## La8Ga6AlTl in Fmm2
PET-MAD-S 1.6 (machine-learned potential) results
volume: 29 Å³ per atom

## La2GeBr2 in P-3m1
HSE06+D3(BJ) results
volume: 32 Å³ per atom

## CsCoS2 in Immm, uniaxially strained by -2.4% along [001]
HSE06 hybrid DFT results
volume: 30 Å³ per atom

## L12 Pt3Sn in Pm-3m
optPBE-vdW results
volume: 17 Å³ per atom
experiment: volume 16.00 Å³/atom (diffraction)

## LaAg2In in Fm-3m
r2SCAN meta-GGA results
volume: 23 Å³ per atom
experiment: volume 22.90 Å³/atom (diffraction)

## Ba4TiRu3O12 in R-3m, at 5 GPa
MACE-MPA-0 (machine-learned potential) results
volume: 13 Å³ per atom

## Na2BaSnO4 in I-42m
MACE-MPA-0+D3(BJ) (machine-learned potential) results
volume: 16 Å³ per atom

## FeB-type MnB in Pnma, +0.75% biaxial strain in the (010) plane
r2SCAN meta-GGA results
volume: 8 Å³ per atom
experiment: unstrained MnB (Pnma): volume 8.59 Å³/atom (300 K, diffraction)

## Sr2CaLaIr in P4/mmm
r2SCAN meta-GGA results
volume: 40 Å³ per atom

## CrO2 in Cmcm
r2SCAN+U results
volume: 11 Å³ per atom
experiment: CrO2 (P42/mnm): volume 9.50 Å³/atom (diffraction)

## Hf3TiIn in Imm2, +1% uniaxial strain along [100]
DFT-LDA results
volume: 20 Å³ per atom

## C11H10N4O in Aea2
r2SCAN+rVV10 results
volume: 9 Å³ per atom

## C20H10N2 in P-1, pressure: 6 GPa
PET-OMAD-S+D3(BJ) (machine-learned potential) results
volume: 8 Å³ per atom
experiment: C20H10N2 (P-1) at ambient pressure: volume 10.24 Å³/atom (100 K, diffraction)

## CO2 in R-3c, pressure: 1 GPa
rVV10 results
volume: 13 Å³ per atom
experiment: CO2 (Pa-3) at ambient pressure: volume 14.82 Å³/atom (150 K, diffraction)

## BaLa7Mg5Nb3O24 in P1
r2SCAN meta-GGA results
volume: 13 Å³ per atom

## MgBeGeSiN4 in Pc
r2SCAN meta-GGA results
volume: 10 Å³ per atom